Computed values

* CdMg2S5Zn2 [I-4m2], conduction electrons: r2SCAN + spin-orbit coupling Seebeck coefficient at 600 K (doping 1e+18 per cm³) -397 μV/K, Seebeck coefficient at 600 K (doping 1e+19 per cm³) -208 μV/K, Seebeck coefficient at 600 K (doping 1e+20 per cm³) -67 μV/K
* Ru [R-3m]: DFT-LDA volume 13.2 Å³ per atom [experiment: Ru (P63/mmc): volume 13.55 Å³/atom (diffraction)]
* CCa2Ni6Si [R-3m]: r2SCAN meta-GGA volume 13.6 Å³ per atom
* Cd4SbSn [P4/mmm]: GGA-PBEsol lowest optical phonon at the zone centre (negative if imaginary) 22.19 cm⁻¹
* Ru6SiTa6Te23(1 0 0) surface [Cm], slab: large: RPBE adsorption energy of CO by RPBE 0.16 eV
* AsMgPSn [Cc]: HSE06 hybrid DFT mean distance from P to its 4 nearest neighbours 2.533 Å
* CdMn2O4 [I41/amd], at 600 K: r2SCAN+U median free path (heat carriers) 11 nm, median speed (heat carriers) 2.8 km/s, median lifetime (heat carriers) 4.7 ps
* Br8K2Sn3 [C2/m]: r2SCAN+rVV10 shifted to the HSE06 gap onset of direct absorption at 1 per μm 3.50 eV, theoretical onset above band gap 0.28 eV, onset of direct absorption at 10 per μm 3.79 eV, direct absorption at 589 nm 0.00 per μm, efficiency of an ideal solar cell 0.5 μm thick by direct absorption 1.3 %
* Ni2RhSb3Y3(1 1 0) surface [I-4m2], spin polarisation off: r2SCAN meta-GGA surface energy 1.18 J/m²
* Br8Li3Tl3Zn [R-3m]: r2SCAN+rVV10 distance to the next valence band 0.58 eV
* antiperovskite CCo3Mg: OFR2 net magnetic moment 0.23 μB per atom
* Ba5Br2O9Ru2 [P63/mmc]: r2SCAN shifted to the HSE06 gap onset of direct absorption at 1 per μm 2.90 eV, theoretical onset above band gap 0.07 eV, onset of direct absorption at 10 per μm 3.07 eV, direct absorption at 589 nm 0.00 per μm, efficiency of an ideal solar cell 0.5 μm thick by direct absorption 4.7 %
* chalcopyrite AgAlSe2(1 1 0) surface [I-42d], Se-terminated, with AgAl beneath, from the bulk band edges: HSE06 hybrid DFT surface electron affinity 4.07 eV
* Ho3PrS6 [P21/m], N_S center, 2e (0.39, 0.25, 0.56): HSE06 hybrid DFT (remark: further charges may be stable; 4f levels left out) transition level above valence band (0/-1) 0.06 eV, transition level below conduction band (0/-1) 1.73 eV
* Tb2NiAs2 [P63/mmc], Ag substituting for Ni, 1 in 6: GGA-PBEsol lattice constant a 4.096 Å, lattice constant c 14.02 Å, mean distance from the doped site to its 3 nearest neighbours 2.492 Å, change in volume per atom 2.034 %
* Ac2O7Si2(0 0 1) surface [P21/c]: r2SCAN meta-GGA surface energy 0.81 J/m²